| Compound | Symmetry | Case | experiment | Functional | Remark | Result |
|---|---|---|---|---|---|---|
| amorphous O-Sn (33.3 at.% Sn, balance O) | - | Mg interstitial defect (Mg_i), mean over sites, Fermi level at the valence band's top, against hcp Mg | - | DFT-r2SCAN | the same calculation in HSE06 failed its lab check; a learned potential made the glass; only 2 of 6 sites gave a value | formation energy E^f[X^q] at q = +1 -5.02 eV |
| cubic W3Ni | Pm-3n, No. 223 | on the lattice of Cr3Ni | - | AM05 | - | magnetic moment per atom 0.0 μB/atom |
| hexagonal WMo5C6 | P-6m2, No. 187 | - | - | DFT-PBEsol | - | length of lattice vector a 2.892 Å; c-axis lattice parameter 16.86 Å; crystal density 10.00 g/cm³; mean NN distance 2.182 Å |
| Cmc21 HfGeTe4(010) on Pa-3 FeS2(100) | - | - | - | r²SCAN+rVV10 | - | ideal work of separation (W_sep) 0.426 J m-2; shortest distance across the interface 2.64 Å; interface dipole Δ -0.426 eV |
| Sc4Mo2Zn3C3 | C2/c | - | - | DFT-r2SCAN | - | ρλ along the worst axis 31.3 ×10⁻¹⁶ Ω m² |
| cubic V3Rh | Pm-3n, No. 223 | - | volume = 13.54 Å³/atom (diffraction) | DFT-HSE06 | - | atomic volume 13 Å³ per atom |
| tetragonal BaCaMn2O5 | P4/mmm, No. 123 | - | - | r²SCAN+U | - | in-plane electron effective mass m*ab 0.73 m₀ |
| Tl3PrPm2Te6 | C2/m | - | - | r²SCAN+rVV10 | - | mh* (⊥ ab plane) 0.19 m₀; hole effective mass along b 0.25 m₀; hole eff. mass (a direction) 0.25 m₀ |
| SrZnSn(PO4)2 | P-1 | - | - | DFT-r2SCAN | - | n(P 3p) per atom summed over filled states 1.0; occupied P 3p band centre relative to the VBM -5.68 eV; n(O 2p) per atom summed over filled states 5.1; occupied O 2p band centre relative to the VBM -3.52 eV |
| rhombohedral Ag3TeS3Br | R3m, No. 160 | - | - | r²SCAN+rVV10 | - | zz component of the Ag electric-field-gradient tensor in its principal axis system 5.07 ×10²¹ V/m²; EFG asymmetry parameter η at the Ag site 0.65; zz component of the Te electric-field-gradient tensor in its principal axis system -32.9 ×10²¹ V/m²; EFG asymmetry parameter η at the Te site 0.00; zz component of the S electric-field-gradient tensor in its principal axis system 18.3 ×10²¹ V/m²; EFG asymmetry parameter η at the S site 0.52 |
| monoclinic BaMo2O2(P2O7)2 | P2_1/c, No. 14 | - | - | r²SCAN+U | - | NN P–O separation 1.48 Å; NN Mo–O separation 1.68 Å; NN Ba–O separation 2.67 Å |
| orthorhombic bismuthyl nitrate (BiO(NO3)) | Aem2, No. 39 | - | - | r²SCAN+rVV10 and r²SCAN | - | largest thickness-shear coupling k² 8.0 %; maximum effective transverse piezoelectric coefficient e31,f 0.73 C/m²; (e31,f²/ε)_max 2.9 GPa |